First-principles data

According to r2SCAN+rVV10, triclinic copper(II) hexafluoroarsenate (Cu(AsF6)2) [P-1] has a m*_h (2° off [1−10]) of 12 m0.
According to r2SCAN+rVV10, orthorhombic MgScInTe3 [Cmcm] has an average volume per atom of 30 Å3/atom.
At the r2SCAN+rVV10 level, triclinic C7H17EuO11 [P-1] shows a B/G of 2.15, a longitudinal speed of sound of 4.69 km/s, a transverse sound velocity of 2.51 km/s, an average sound velocity of 2.81 km/s, a Debye temperature T_D of 408 K and a minimal lattice thermal conductivity (k_min) of 1.3 W/mK.
According to r²SCAN, CuMnZrS4 [Imma] (at 300 K) has a cubic anharmonic force as a percentage of the harmonic force at classical thermal displacements of 22, a percentage share of four-phonon interactions in the scattering of heat-conducting phonons of 9 and a 100 × κ_C/(κ_P + κ_C) of 10.
According to r2SCAN+U, Tl2FeTiO6 [R3] has a density of states at the Fermi energy including spin-orbit interaction of 0.14 per eV per atom.
According to r²SCAN, cubic Pd3S4 [Fd-3m] has an ω_p of 1.89 eV, an rms electron group velocity at E_F of 2.99 ×10⁵ m/s and a ρ_0 × λ of 43.7 ×10⁻¹⁶ Ω m².
At the HSE06 level, orthorhombic LaCuTe2 [Pnma] shows a theoretical smallest direct band-gap energy E_g,dir of 1.46 eV and a theoretical band-gap energy (incl. SOC) of 1.22 eV.
According to r²SCAN, Hf6CoAl2 [P-62m] has an ω_p of 3.60 eV, an rms electron group velocity at E_F of 3.06 ×10⁵ m/s, a ρ_0 × λ of 13.3 ×10⁻¹⁶ Ω m², a minimum plasma energy ħω_p of 1.98 eV, a largest principal value of ω_p of 5.57 eV and a ρ_0λ along the best axis of 6.42 ×10⁻¹⁶ Ω m².
According to r2SCAN + SOC, holes in Sr3W2O9 [R-3c] has a maximum power factor divided by relaxation time at 300 K of 7.1 ×10¹⁰ W/(m K² s), a maximum power factor divided by relaxation time at 600 K of 11 ×10¹⁰ W/(m K² s) and a maximum power factor divided by relaxation time at 900 K of 11 ×10¹⁰ W/(m K² s).
According to r2SCAN+rVV10, Na4LiBr5 [C2/m] has a hole effective mass along the b axis of 2.1 m0, an effective mass of holes at 9° to the ab-plane normal of 2.4 m0 and a hole effective mass at 9° from the a axis of 2.5 m0.
According to HSE06, a S vacancy (V_{S}) in hexagonal molybdenum disulphide (MoS2) [P6_3/mmc] (remark: The perfect crystal gains by a distortion that a defect or a carrier set off in another calculation, so it is probably unstable at 0 K, and these numbers are for the undistorted form) has a transition level ε(0/-) measured from the VBM of 1.33 eV and a transition level ε(0/-) measured down from the CBM of 0.41 eV.
According to HSE06 + SOC, free carriers (electrons) in monoclinic Ca3Al2As4 [C2/c] has a maximum power factor divided by relaxation time at 300 K of 14 ×10¹⁰ W/(m K² s), a maximum power factor divided by relaxation time at 600 K of 31 ×10¹⁰ W/(m K² s) and a maximum power factor divided by relaxation time at 900 K of 45 ×10¹⁰ W/(m K² s).
According to GGA-PBEsol, tetragonal LaAuO [P4/nmm] has a lowest q = 0 optical phonon frequency ν_opt (minus sign if imaginary) of 46.24 cm⁻¹, a lattice thermal conductivity (κ_xx + κ_yy + κ_zz)/3 at 300 K of 2.359 W/mK, a lattice thermal conductivity κ_⊥ (normal to c) at 300 K of 3.215 W/mK, a κ_L,c(300 K) of 0.645 W/mK and an average κ_L at 300 K (isotopically pure) of 2.366 W/mK.
At the r2SCAN+rVV10 level, monoclinic Pu4PCl5 [C2/m] shows an electron mass parallel to the b-axis of 3.3 m0 and an electron effective mass at 4° from [10−1] of 18 m0.
At the r²SCAN level, orthorhombic La2(HPO3)3 [Pnma] shows an electron occupation of the 3p subshell per phosphorus atom of 1.4, an occupied P 3p band center relative to the valence band maximum of -4.82 eV, an electron occupation of the 2p subshell per oxygen atom of 4.9 and an occupied O 2p band center relative to the valence band maximum of -2.21 eV.
At the r²SCAN level, W2Tc6ZnSi15 [I4mm] shows a shear elastic modulus of 136 GPa and an elastic modulus (E) of 340 GPa.
At the r²SCAN level, tetragonal AgBiF4 [I4_1/amd] shows a theoretical smallest direct band-gap energy E_g,dir of 3.47 eV and a theoretical band-gap energy (incl. SOC) of 2.80 eV.
At the r²SCAN level, a dilute Pt solute in rock-salt VN [Fm-3m] (remark: it replaces N) shows a ΔH_soln (at solute saturation) of 4.43 eV and a volume change of the host lattice of 15.6 Å³ per solute atom.
According to r2SCAN+rVV10, a-Ca-Al-Si-O (cation ratio Ca:Al:Si = 40:33:27) (remark: a learned potential made the glass; this method failed its lab check; its conductivities tend to be low) has a k_AF (T = 100 K) of 0.512 W/mK, a k_AF (T = 150 K) of 0.705 W/mK, a k_AF (T = 200 K) of 0.831 W/mK, a k_AF (T = 250 K) of 0.915 W/mK, a k_AF (T = 400 K) of 1.05 W/mK and a k_AF (T = 500 K) of 1.09 W/mK.
At the r2SCAN+U level, triclinic ZnCrSiO5 [P-1] shows a hull distance of 90 meV atom⁻¹ and a mass per unit volume of 4.39 g/cm³.
At the r2SCAN with HSE06 band edges level, an O-on-Cl antisite (O_{Cl}) in cubic Na3OCl [Pm-3m] shows a zero-phonon line (ZPL) for electron capture at q = 0 of 2.18 eV, a reorganisation energy λ for electron capture by a centre of charge 0 of 1.35 eV, an average vibrational quantum for electron capture by a centre of charge 0 of 33 meV, a Huang–Rhys factor S (lower bound, electron capture, q = 0) of 40.6, a classical nonradiative multiphonon (NMP) barrier for electron capture in charge state 0 of 0.13 eV and a photoluminescence peak energy for radiative recombination of a conduction-band electron with the defect in charge state 0 of 0.83 eV.
According to MS0, triclinic In2GaB7N10 [P1] (remark: doubtful) has a conduction-band effective mass of 0.82 m0.
At the r2SCAN+rVV10 with HSE06 band edges level, Cd(0001)/monolayer GaTe (remark: this method failed a lab check: a barrier's change between two contacts, against spectra) shows a Φ_Bn of 0.329 eV and a Φ_Bp of 1.794 eV.
At the rVV10 level, C5H13Cl3N2Zn [P21] (at 8 GPa) shows an average volume per atom of 8 Å3/atom. In the lab, C5H13Cl3N2Zn (P21) at ambient pressure shows a volume of 11.21 Å³/atom (293 K, diffraction).